Simulation summary

Experimentally, Cu6Sn5 (C2/c) has a volume of 17.78 Å³/atom (diffraction). Calculations on Cu6Sn5 (C2/c) with r2SCAN0 yield a mean atomic volume of 18 A^3/atom.
With r2SCAN+SOC, we obtain for BaAg2Ga2 (#139) a density of states within about 0.2 eV of the Fermi energy of 0.501 states/eV per atom.
With r²SCAN, we obtain for CaCu4Al2 (#139) an average Bader volume of Ca of 12.4 Å^3, an average Bader volume of Cu of 17.4 Å^3 and an average Bader volume of Al of 11.1 Å^3.
With r²SCAN, we obtain for Pt2Al (Pnma) (at 600 K) (remark: metallic, and in good metals electrons carry most of the heat; the lattice part leaves out scattering by electrons, so may be too high) a κ_lat (a axis) of 1.4 W/mK, a lattice contribution to the b-axis thermal conductivity of 1.4 W/mK and a LTC along the c-axis of 0.99 W/mK.
With r²SCAN, we obtain for CaLaAl3O7 (Cmm2) (at 300 K) an upper cut-off frequency enclosing 50% of the integrated spectral thermal conductivity κ(ω) for 100 nm grains of 78 1/cm and an upper cut-off frequency enclosing 90% of the integrated spectral thermal conductivity κ(ω) for 100 nm grains of 438 1/cm.
Calculations on electron transport in mercuric telluride (#216) with r2SCAN+SOC (remark: The undoped crystal's own electrons and holes change the coefficient by 10 μV/K or more up to 10¹⁸ per cm³ at 300 K, up to 10¹⁹ at 600 K and up to 10¹⁹ at 900 K, and the second set's often at heavier doping and lower temperature too. Those values hang on the gap, and on giving electrons and holes the same relaxation time. r2SCAN can close a real gap. HSE06 gives these bands no gap) yield a maximum PF/τ at 300 K of 1.1 ×10¹⁰ W/(m K² s), a maximum PF/τ at 600 K of 4.0 ×10¹⁰ W/(m K² s) and a maximum PF/τ at 900 K of 15 ×10¹⁰ W/(m K² s).
With r2SCAN+rVV10, we obtain for KNa2BiBr6 (#146) an E above hull of 27 meV/atom, an energy of cohesion of 2.90 eV/atom, a theoretical density of 3.92 g cm⁻³ and a formation energy per atom including spin-orbit coupling of -1.397 eV/atom.
Calculations on TlSr2MnCl8 (#10) with r2SCAN+U+rVV10 yield an effective electron mass at 7° to the a* axis of 11 m₀ and an effective mass of electrons along the crystallographic b axis of 34 m₀.
With GGA-PBEsol, we obtain for Mo5RuAgAl (#25) a theoretical density of 9.909 g cm⁻³, a mean distance to the closest neighbouring atom of 2.485 Å, a unit-cell parameter a of 4.904 Å, a lattice constant b of 4.937 Å, a unit-cell edge length c of 4.954 Å and an average Ag-site bond length (12 nearest neighbors) of 2.771 Å.
With r²SCAN, we obtain for Ba2PdGa2 (#12) an interband imaginary permittivity ε″ at 0.5 eV of 58, an interband imaginary permittivity ε″ at 0.75 eV of 43, an interband imaginary permittivity ε″ at 1 eV of 25, an interband imaginary permittivity ε″ at 1.25 eV of 24, an interband imaginary permittivity ε″ at 1.5 eV of 18 and an interband imaginary permittivity ε″ at 2 eV of 11.
Calculations on ZnMnF4 (#30) with r2SCAN+U and HSE06 yield a piezoelectric stress coefficient e33 maximized over crystal orientation of 0.34 C/m2, a largest longitudinal piezoelectric modulus d of 6.5 pC/N, a largest piezoelectric shear constant d of 13.6 pC/N, a magnitude of the hydrostatic piezoelectric coefficient dh of 1.5 pC/N, a piezoelectric voltage constant g33 maximized over crystal orientation of 87.3 mV m/N and a max. coupling kt² of 1.3 %.
With r²SCAN, we obtain for Ba2PtInO6 (#225) an interband imaginary permittivity ε″ at 0.5 eV of 2.2, an interband imaginary permittivity ε″ at 0.75 eV of 0.41, an interband imaginary permittivity ε″ at 1 eV of 0.36, an interband imaginary permittivity ε″ at 1.25 eV of 0.57, an interband imaginary permittivity ε″ at 1.5 eV of 1.1 and an interband imaginary permittivity ε″ at 2 eV of 2.0.
With rMS-RPBEl, we obtain for YScPdPt (#38) (remark: doubtful: it includes the strain energy of another functional's geometry) a formation energy per atom of -1.0 eV/atom.
Calculations on Zr2N (P4/mmm) with r²SCAN yield a formation energy per atom of -1.3 eV/atom.
With r²SCAN, we obtain for Ga2TeS2 (#109) a powder SHG coefficient of 5.95 pm/V, a maximum second-order NLO coefficient d for co-polarized fundamental and SH waves of 11.1 pm/V and a Miller's delta of 0.047 pm/V.
Calculations on LiRhTiO4 (#74) with r²SCAN yield an average electron effective mass of 2.60 m₀.
Calculations on MgTi2MnIr2Al2 (#115) with r²SCAN yield a magnitude of ms(Mn) with SOC of 3.73 μ_B.
Measurements on TiRh3 (Pm-3m) find a Debye temperature of 526 K (calorimetric). Calculations on TiRh3 (Pm-3m) with DFT-LDA yield a longitudinal acoustic velocity (vL) of 6.60 km/s, a vT of 3.70 km/s and a Debye temperature of 512 K.
Calculations on CaPd5 (#191) with r²SCAN yield an ωp of 5.0 eV, an rms Fermi velocity √⟨v_F²⟩ of 0.45 ×10⁶ m/s, a density of states at the Fermi level for both spins of 0.87 per eV per atom, an EPC constant λ of 0.44, an electron-phonon coupling parameter for transport of 0.46 and an energy below which phonons contribute 50% of the transport coupling constant λtr of 10 meV.
Calculations on Ce4ZrO10 (#166) with r2SCAN+SOC yield a valence-band spin splitting of 0.00 meV, a valence-band spin-splitting constant of 0.00 eV Å, a spin-splitting energy ΔE (CB) of 0.00 meV and a linear spin-splitting coefficient of the conduction band of 0.00 eV Å.
With r2SCAN+rVV10, we obtain for a-SiBCN (atomic ratio Si:B:C:N = 27:36:13:24, mass density 2.659 g cm⁻³) (remark: a learned potential made the glass) a modulus of elasticity in tension of 257.564 GPa, a bond length averaged over all bonds of 1.781 Å, a formation energy per atom of -0.252 eV/atom and a mean normal stress (positive in compression) of -2.134 GPa.
With r²SCAN, we obtain for the Ga 2p XPS peak of SrGa4O7 (#15) (reference: gallium, in space group 64) a binding energy with respect to the top of the valence band of 1115.50 eV, a core-level shift (CLS) of -0.90 eV, a core-level shift in the initial-state approximation of -3.27 eV and a relaxation contribution to the binding energy shift of 2.37 eV.
Calculations on Heusler Ni2NbGa with r²SCAN yield a ħω_p of 3.93 eV, a root mean square (RMS) electron velocity on the Fermi surface of 3.86 ×10⁵ m/s and an interconnect figure of merit ρλ of 12.5 ×10⁻¹⁶ Ω m².
Calculations on a pair made of Ga replacing Zr and Ti replacing Zr in monoclinic zirconium oxide with HSE (remark: a level of Ga_Zr–Ti_Zr may be missing) yield a (−/0) level relative to the valence band maximum of 0.83 eV, a (−/0) level's depth below the conduction band minimum of 4.38 eV, a (2−/−) level relative to the valence band maximum of 3.95 eV, a (2−/−) level's depth below the conduction band minimum of 1.26 eV and a (3−/2−) level relative to the valence band maximum of 5.17 eV.
Calculations on C12H9ClN2O4 (#2) with r2SCAN+rVV10 yield an effective mass of holes at 4° to the bc-plane normal of 3.3 m₀, an effective mass of holes at an angle of 18° to [011] of 7.2 m₀ and a hole mass mh at 23° off the b-axis of 24 m₀.
With r2SCAN+rVV10, we obtain for C17H15NNiO5S (#2) a minimum hydrogen–carbon bond distance d_min of 1.08 Å, a minimum carbon–oxygen bond distance d_min of 1.25 Å, a minimum nitrogen–carbon bond distance d_min of 1.33 Å, a shortest C–C bond length of 1.38 Å, a minimum carbon–sulfur bond distance d_min of 1.77 Å and a minimum nickel–oxygen bond distance d_min of 1.97 Å.
With HSE, we obtain for the O 1s core level of BaCu2Si2O7 (Pnma) a binding energy with respect to the top of the valence band of 527.66 eV.
With r2SCAN+rVV10, we obtain for C12H9N3O2S (#2) a minimum carbon–hydrogen bond distance d_min of 1.08 Å, a minimum carbon–nitrogen bond distance d_min of 1.32 Å, a shortest N–N bond length of 1.36 Å, a shortest C–C bond length of 1.37 Å and a minimum oxygen–sulfur bond distance d_min of 1.43 Å.
Calculations on a random solid solution of CdxSr1−xS (x = 0.938) (#186) with HSE yield a calculated band gap with SOC of 2.30 eV.
With r2SCAN+D3(BJ), we obtain for Hf3Se2Te4 (P-3m1) a lowest q = 0 optical phonon frequency ν_opt (minus sign if imaginary) of 17.39 1/cm.
Calculations on Ba2Pd12As7 (#147) with r²SCAN yield a mean atomic volume of 18 A^3/atom.
With r²SCAN, we obtain for ordered LaZr0.5Ti0.5Ir (#72) a number of 5d electrons per lanthanum atom in filled states of 2.3, a La 5d-band center vs. EF (occupied states) of -1.77 eV, a number of 4f electrons per lanthanum atom in filled states of 0.2, a La 4f-band center vs. EF (occupied states) of -1.81 eV, a number of 4d electrons per zirconium atom in filled states of 3.0 and a Zr 4d-band center vs. EF (occupied states) of -2.33 eV.